{"formula": "Zr2IrAl3 intermetallic", "sg": "P63/mmc, No. 194", "xc": "DFT (r2SCAN)", "unsigned quadrupole coupling constant (QCC) of Al [MHz]": 5.28, "highest nuclear quadrupole resonance frequency of aluminum [MHz]": 1.57}
{"formula": "barium lead iodide (BaPbI)", "case": "neutral vacancy on the I sublattice (VI) in a sheet, 24-site supercell, all Δμ = 0 relative to the elemental phases", "xc": "MACE-MPA-0 (machine-learned potential)", "energy of formation [eV]": 2.60}
{"formula": "beta-Mg2P2O7", "sg": "C2/m", "experiment": "volume = 10.69 Å³/atom (diffraction)", "xc": "DFT-PBEsol", "cell volume per atom [A^3/atom]": 10.7}
{"formula": "Mg2Si2P3Sb", "sg": "C2, No. 5", "xc": "DFT (r2SCAN)", "cell volume per atom [A^3/atom]": 22.8}
{"formula": "InSiO3", "sg": "P-31m, No. 162", "case": "C incorporated on the O sublattice (CO), defect formation energy minimized over growth conditions", "xc": "r2SCAN with HSE06 band edges", "defect formation energy of the +2 charge state for EF at the valence band edge [eV]": 1.70, "defect formation energy of the +1 charge state for EF at the valence band edge [eV]": 4.46, "defect formation energy of the 0 charge state for EF at the valence band edge [eV]": 5.62, "defect formation energy of the -1 charge state for EF at the valence band edge [eV]": 7.71}
{"formula": "Cs2CaYbSb2", "sg": "P-4m2", "xc": "r2SCAN+rVV10", "me* (DOS) [m₀]": 0.43, "effective DOS Nc (T = 300 K) [cm⁻³]": 7e+18, "splitting between the lowest and second-lowest conduction bands [eV]": 0.30, "energy separation ΔE to the next valence band [eV]": 0.00}
{"formula": "MgZnO2", "sg": "Pmc21", "xc": "DFT (r2SCAN)", "specific heat (300 K) [J/g·K]": 0.630}
{"formula": "CaMgGa2Al2 intermetallic", "sg": "P-3m1, No. 164", "xc": "DFT (r2SCAN)", "volume-normalized absorption cross section of a small nanosphere in water (400–700 nm) [μm²/μm³]": 11, "volume-normalized absorption cross section of a small nanosphere in water (700–1350 nm) [μm²/μm³]": 4.6}